According to r²SCAN, Ba3LaO4 (C2/m, monoclinic) has a volume of 19.9 Å³/atom. According to r²SCAN+rVV10, LaSb2Sr2 (P-3m1, trigonal) has a volume of 37.4 Å³/atom. According to GGA-PBEsol, GaIn (P4/mmm, tetragonal) has a volume of 21.7 Å³/atom. According to r²SCAN+rVV10, barium nickel diphosphate (Pnma, orthorhombic) has a volume of 13.3 Å³/atom. According to GGA-PBEsol, CdIn2SiO6 (R3) (R3 order with 62% unlike pairs) has a volume of 11.2 Å³/atom. According to SevenNet-0 (machine-learned potential), Sr2O5I (C2) has a volume of 18.8 Å³/atom. Experiment gives LiTaO3 (R3c) a volume of 10.56 Å³/atom (diffraction). At the rVV10 level, LiTaO3 (Cmcm) shows a volume of 14.2 Å³/atom. According to r²SCAN, In2SeTe (P-6m2, hexagonal) has a volume of 34.0 Å³/atom. At the r²SCAN level, Ag6Au (R-3m, rhombohedral) shows a volume of 17.5 Å³/atom. At the r²SCAN level, LaYIr2Ga4 (Amm2) shows a volume of 19.4 Å³/atom. According to r²SCAN+rVV10, At2Ce2Pb (P-3m1, trigonal) has a volume of 41.1 Å³/atom. According to SevenNet-l3i5 (machine-learned potential), GdIn3Pd2 (P6/mmm, hexagonal) has a volume of 21.7 Å³/atom. At the EAM (force field) level, Co8Cu2TaW (P-4m2, tetragonal) (1/1 superlattice) shows a volume of 12.4 Å³/atom. According to r²SCAN, LaNi3Al9 (R32) has a volume of 16.5 Å³/atom. At the GGA-PBEsol level, Sc2Pt5Zn (Pbam) shows a volume of 15.3 Å³/atom. When Al2O5Si (Pnnm) is measured, the volume is 10.70 Å³/atom (298 K, diffraction). According to r²SCAN, andalusite (Al2O5Si) has a volume of 10.7 Å³/atom.